Calculated properties

Ru2Ir intermetallic (P-3m1, no. 164) was studied in DFT-PBEsol, where its entropy at 298.15 K equals 95.04 J/(mol K). Within a learned potential, harmonic, on a structure that the potential relaxed and DFT didn't, beta-Y2Si2O7 (C2/m, no. 12) (element: Y) is found to have an upper-to-lower edge frequency ratio of the lowest phonon band gap (machine-learning potential, 1 if no gap) of 1.01, a zero-point energy from a machine-learned potential of 85.5 meV atom⁻¹, a vibrational entropy at 298 K from a machine-learning potential of 179 J/(mol K), an yttrium phonon band centre from a machine-learned interatomic potential of 200 cm⁻¹ and a 1D u_rms (Y, 298 K, ML potential) of 0.067 angstrom. Within r2SCAN, quasi-harmonic to first order, at constant pressure, Sr2TiNbO6 (I4/m) is found to have a r2SCAN-calculated heat capacity Cp at 300 K of 207 J/(mol K). Within a learned potential, harmonic, on a structure that the potential relaxed and DFT didn't, Zr2Cu intermetallic (I4/mcm, no. 140) is found to have an upper-to-lower edge frequency ratio of the lowest phonon band gap (machine-learning potential, 1 if no gap) of 1, a zero-point energy from a machine-learned potential of 25.9 meV atom⁻¹ and a vibrational entropy at 298 K from a machine-learning potential of 111.6 J/(mol K). Within DFT-PBEsol, AuAg intermetallic (P4/mmm, no. 123) is found to have a lowest optical-branch frequency at the BZ center (negative for an imaginary mode) of 101.9 cm⁻¹, an average linear CTE at 300 K of 15.01 ×10⁻⁶ K⁻¹, an isobaric heat capacity Cp at T = 300 K of 50.88 J/(mol K) and an entropy at 298.15 K of 87.68 J/(mol K). As measured, Au0.5Ag0.5 (alloy, Fm-3m) has a linear thermal expansion coefficient of 16.4 10⁻⁶/K (273 to 373 K, weighing in water at several temperatures). LuNiGa4 intermetallic (Cmcm, no. 63) (element: Ni) was studied in r2SCAN, harmonic, at constant volume, where its isochoric heat capacity at 298 K from r2SCAN harmonic lattice dynamics equals 142.8 J/(mol K). Within PET-OMat, harmonic (on a structure that the potential relaxed and DFT didn't), YCrO3 (Pnma) (element: Cr) is found to have an upper-to-lower edge frequency ratio of the lowest phonon band gap (machine-learning potential, 1 if no gap) of 1, a zero-point energy from a machine-learned potential of 65.6 meV atom⁻¹, a vibrational entropy at 298 K from a machine-learning potential of 90.0 J/(mol K), a constant-volume heat capacity CV at 298 K (MLIP, harmonic approximation) of 96.5 J/(mol K), a chromium phonon band centre from a machine-learned interatomic potential of 316 cm⁻¹ and a 1D u_rms (Cr, 298 K, ML potential) of 0.054 angstrom. Within a learned potential, harmonic, on a structure that the potential relaxed and DFT didn't, the tin ruthenium selenide SnRuSe (Pmn2_1, no. 31) (element: Sn) is found to have an upper-to-lower edge frequency ratio of the lowest phonon band gap (machine-learning potential, 1 if no gap) of 1, a zero-point energy from a machine-learned potential of 33.7 meV atom⁻¹, a vibrational entropy at 298 K from a machine-learning potential of 93.0 J/(mol K), a tin phonon band centre from a machine-learned interatomic potential of 146 cm⁻¹ and a 1D u_rms (Sn, 298 K, ML potential) of 0.069 angstrom.